First-principles data

Q: What does r2SCAN+rVV10 give for monoclinic In2NpCl4F2 (space group C2/m, #12)?
A: The mean atomic volume is 25.1 Å³/atom.

Q: What does r2SCAN+U+rVV10 give for monoclinic BiCoGeO5 (space group C2/c, #15)?
A: The mean atomic volume is 12.0 Å³/atom.

Q: What does r2SCAN+U+rVV10 give for monoclinic WICl3 (space group C2/c, #15)?
A: The mean atomic volume is 28.4 Å³/atom.

Q: What does DFT (PBEsol) give for rhombohedral PbHfO3 (space group R3m, #160) (at a pressure of 10 GPa)?
A: The mean atomic volume is 13.3 Å³/atom.
When PbHfO3 (Pbam) at ambient pressure is measured, the volume is 13.97 Å³/atom (diffraction).

Task: estimate the SevenNet-l3i5 (machine-learned potential) result for monoclinic Ta6W (space group C2/m, #12) ((010) biaxial strain, ε = +4.5%).
Answer: mean atomic volume 18.5 Å³/atom

Task: estimate the DFT (r2SCAN) result for tetragonal Mg2TiIr5B2 (space group P4/mbm, #127).
Answer: mean atomic volume 13.2 Å³/atom

Q: What does DFT (r2SCAN) give for orthorhombic Sr3Ga2Sn3 (space group Cmcm, #63)?
A: The mean atomic volume is 29.3 Å³/atom.

Q: What does r2SCAN0 give for cubic Hf7TiO16 (space group Fm-3m, #225)?
A: The mean atomic volume is 10.4 Å³/atom.